When CdMgS₂ in P3m1 is calculated with r²SCAN, the E above hull is 16 meV atom⁻¹, the E_coh is 3.40 eV/atom and the density ρ is 3.47 g/cm^3.
When ILiO₃ in P6₃ is calculated with r²SCAN, the E above hull is 0.0 meV atom⁻¹, the E_coh is 3.27 eV/atom, the density ρ is 4.52 g/cm^3 and the DFT+SOC formation energy is -0.986 eV/atom. In experiments on ILiO3 (P63), the density is 4.49 g/cm³ and the formation enthalpy is -120.31 kcal/mol, or -1.0434 eV/atom (298 K).
We ran r²SCAN+rVV10 on Ba₂Cl₇Gd in P2₁/c and found that its E above hull is 0.0 meV atom⁻¹, its E_coh is 4.70 eV/atom and its density ρ is 4.07 g/cm^3.
We ran r²SCAN+rVV10 on Ba₅Bi₃F in I4/mcm and found that its E above hull is 0.0 meV atom⁻¹, its E_coh is 3.90 eV/atom, its density ρ is 6.27 g/cm^3 and its DFT+SOC formation energy is -1.702 eV/atom.
We ran r²SCAN on Ba₅Ho₈O₂₁Zn₄ in I4/m (remark: 4f levels left out) and found that its E above hull is 0.0 meV atom⁻¹ and its density ρ is 8.12 g/cm^3.
We ran r²SCAN+U on BaCoPaO5 in C2/c and found that its E above hull is 92 meV atom⁻¹, its density ρ is 6.34 g/cm^3 and its DFT+SOC formation energy is -2.915 eV/atom.
We ran r²SCAN+U+rVV10 on C₁₂H₁₈MnO₁₄S₂ in P1̄ and found that its E above hull is 106 meV atom⁻¹ and its density ρ is 1.86 g/cm^3.
When O₇Sn₂Yb₂ pyrochlore is calculated with r²SCAN, the E above hull is 0.0 meV atom⁻¹, the E_coh is 5.41 eV/atom, the density ρ is 8.41 g/cm^3 and the DFT+SOC formation energy is -2.651 eV/atom. As measured, O7Sn2Yb2 (Fd-3m) has a formation enthalpy of -3008 kJ/mol (drop solution calorimetry with the oxides' enthalpies).
When K₂Np₃O₁₂Zn in C2/m is calculated with r²SCAN, the E above hull is 76 meV atom⁻¹, the E_coh is 5.33 eV/atom, the density ρ is 5.52 g/cm^3 and the DFT+SOC formation energy is -2.591 eV/atom.
When Cl₆HgPuTl₂ in R3 is calculated with r²SCAN+rVV10, the E above hull is 165 meV atom⁻¹, the E_coh is 3.21 eV/atom, the density ρ is 5.09 g/cm^3 and the DFT+SOC formation energy is -1.475 eV/atom.
When C₁₄H₂₀N₂NaO₂P in Cc is calculated with r²SCAN+rVV10, the E above hull is 213 meV atom⁻¹, the E_coh is 4.57 eV/atom and the density ρ is 1.32 g/cm^3.
When Ba₅LaSi₆ in Pnma is calculated with r²SCAN, the E above hull is 3 meV atom⁻¹, the E_coh is 4.09 eV/atom and the density ρ is 4.31 g/cm^3.
When PSe in P2₁/c is calculated with r²SCAN+rVV10, the E above hull is 0.0 meV atom⁻¹, the E_coh is 3.21 eV/atom and the density ρ is 3.46 g/cm^3.
When CuS₃Sn₂Te in R3̄m is calculated with r²SCAN+rVV10, the E above hull is 51 meV atom⁻¹, the E_coh is 3.63 eV/atom, the density ρ is 5.17 g/cm^3 and the DFT+SOC formation energy is -0.365 eV/atom.
When Cs₆NpO₆ in R3̄ is calculated with r²SCAN, the E above hull is 0.0 meV atom⁻¹, the E_coh is 4.03 eV/atom, the density ρ is 5.78 g/cm^3 and the DFT+SOC formation energy is -2.093 eV/atom.
When Ag₂Br₉CeK₃ in P3̄m1 is calculated with r²SCAN+rVV10, the E above hull is 75 meV atom⁻¹, the E_coh is 3.24 eV/atom and the density ρ is 3.87 g/cm^3.
When CuScS2 in P3m1 is calculated with r²SCAN, the E above hull is 0.0 meV atom⁻¹, the E_coh is 4.95 eV/atom and the density ρ is 3.96 g/cm^3.